crystal & space group & system & theory & remark & volume [Å³ per atom] & measured \\
\hline
Ir1 Si1 Sr1 & #129 & - & HSE12s & - & 24.4 & - \\
B1 Cu1 Ti1 & #164 & - & mBEEF & - & 11.4 & - \\
Ir1 Nb1 & #123 & - & PBEsol & - & 15.6 & volume 15.68 Å³/atom (diffraction) \\
Al1 Cs1 H1 & #166 & - & r2SCAN+rVV10 & - & 26.8 & - \\
Bi1 Ca2 Pd6 Sb1 & #12 & - & r²SCAN & - & 20.1 & - \\
K4 S8 Ti1 U3 & #166 & - & r2SCAN+rVV10 & - & 25.3 & - \\
Ag2Zn3In3 & R32 & - & LDA & - & 17.8 & - \\
Au6 Bi3 Sb1 Sn2 & #38 & under uniaxial strain of +1.6% in the [001] direction & PBEsol & - & 24.0 & - \\
Al1 Ca4 Co3 O10 & #8 & - & PBEsol & doubtful: the cells may be in different spin or electronic states, so their differences needn't come from the stated change & 11.3 & - \\
Cl6 Re1 & #148 & - & r2SCAN+rVV10 & - & 23.7 & - \\
PaH2Te & Pmmn & - & r²SCAN & - & 15.6 & - \\
Hg4SSeTe2 & I-42m & -1.2% uniaxial strain along [110] & PBEsol0+SOC & - & 29.7 & - \\
B1 BeO & - & - & SevenNet-l3i5 (machine-learned potential) & - & 6.1 & BeO (P63mc): volume 6.90 Å³/atom (diffraction) \\
FePt4 & C2 & - & r²SCAN & - & 14.9 & - \\
YPt2Ge2 & P4/nmm & - & r²SCAN & - & 18.4 & - \\
Ba1 Ir2 Ni1 & #160 & - & PBEsol & - & 22.0 & - \\
Ag3NiPd3O8 & C2/m & - & r2SCAN+U & - & 12.3 & - \\
Sc1 Zn1 Zr2 & #99 & - & r²SCAN & - & 21.2 & - \\
Ir1 Sn1 Te1 & #14 & biaxially strained by -3% in the (001) plane & r²SCAN & - & 21.8 & - \\
BaCaMo4O8 & Amm2 & - & PBEsol & - & 11.6 & - \\
Pt6Si5 & P21/m & - & r²SCAN & - & 15.3 & - \\
Ge1 O4 Sr2 & #33 & - & r²SCAN & - & 14.9 & - \\
In4 Lu1 S8 Sc1 & #12 & - & HISS & - & 23.6 & - \\
La4SnPSe2 & P2/m & - & r2SCAN+rVV10 & - & 30.0 & - \\